First-principles data

- BiRhS (P213, no. 198), Bi vacancy defect: r²SCAN with HSE06 band edges (remark: further charges may be stable) transition level ε(2+/1+) measured from the VBM 0.23 eV, transition level ε(2+/1+) measured down from the CBM 0.71 eV, transition level ε(1+/0) measured from the VBM 0.59 eV, transition level ε(1+/0) measured down from the CBM 0.34 eV
- V2MnCoIr2Ga2 (P-4m2, no. 115): r2SCAN meta-GGA CIELAB lightness 76, redness (a*) -1, yellowness (b*) -3, C*ab 4
- MgAg2In (Fm-3m, no. 225), Au-for-Ag substitution, on 1 of 16 sublattice sites: DFT-LDA (remark: doubtful) electronic density of states near the Fermi level (within about 0.4 eV) 0.244 states/eV per atom
- KMn(CN)3 (P21/c): r2SCAN meta-GGA average volume per atom 15.7 Å^3/atom; vs observed: volume 16.45 Å³/atom (293 K, diffraction)
- RbCaCuF6 (Imma, no. 74): r2SCAN meta-GGA total magnetic moment per atom 0.00 μB/atom
- ordered Ba0.8Ca0.2Te (R-3m, no. 166), (11-20) slab, 4.8 Å thick: HISS calculated direct gap Eg,dir 3.336 eV
- YSc3Hf2N6 (C2/m, no. 12): r2SCAN meta-GGA CIELAB lightness 41, redness (a*) 65, yellowness (b*) -6, C*ab 65
- La2Pd4InAl (P-3m1, no. 164), Sn-for-In substitution, on 1 of 4 sublattice sites: rSCAN electronic density of states near the Fermi level (within about 0.4 eV) 0.536 states/eV per atom